First-principles data

At the r²SCAN+rVV10 level, the random-alloy phase of Sn0.244Ca0.756Te (Fm-3m) shows a mean atomic volume of 32.1 Å³/atom. According to optB86b-vdW, 3R-ZrCl2 (R3m) has a mean atomic volume of 21.3 Å³/atom. In the lab, it shows a volume of 21.33 Å³/atom (diffraction). At the PBEsol level, Ge1 Hf1 Pd1 (Cmc2_1) shows a mean atomic volume of 17.0 Å³/atom. According to r2SCAN, type K Eu2Si2O7 has a mean atomic volume of 12.1 Å³/atom. At the SevenNet-l3i5 (machine-learned potential) level, Al4 Ge1 O8 (C2/m) shows a mean atomic volume of 10.2 Å³/atom. According to PBEsol, Ni1 Si1 V1 (P6_3/mmc) has a mean atomic volume of 11.7 Å³/atom. At the HSE06 level, CsKIn2O2 (Cm) shows a mean atomic volume of 26.2 Å³/atom. According to r2SCAN, CmCu2P2 (P-3m1) has a mean atomic volume of 17.2 Å³/atom. According to HSE06+D3, S2 Tl1 Y1 (R-3m) has a mean atomic volume of 24.9 Å³/atom. According to r2SCAN, Ge3 Hf1 (Pmma) has a mean atomic volume of 20.9 Å³/atom. According to PBEsol, Li5 P1 Te1 (P4/mmm) has a mean atomic volume of 16.7 Å³/atom. At the r2SCAN level, Gd3 O23 Y13 (P1) shows a mean atomic volume of 15.5 Å³/atom. According to PET-OMAD-S+D3(BJ) (machine-learned potential), BaZrAsPO8 (Cm) (-2.4% biaxial strain in the (001) plane) has a mean atomic volume of 14.5 Å³/atom. At the LDA level, As1 Nb1 P2 Ta2 (Amm2) shows a mean atomic volume of 15.7 Å³/atom. At the r²SCAN+rVV10 level, defect stannite ZnGa2Se4 (I-42m) shows a mean atomic volume of 23.6 Å³/atom. At the r²SCAN+U level, Cr5 O10 P2 (P-1) shows a mean atomic volume of 12.2 Å³/atom.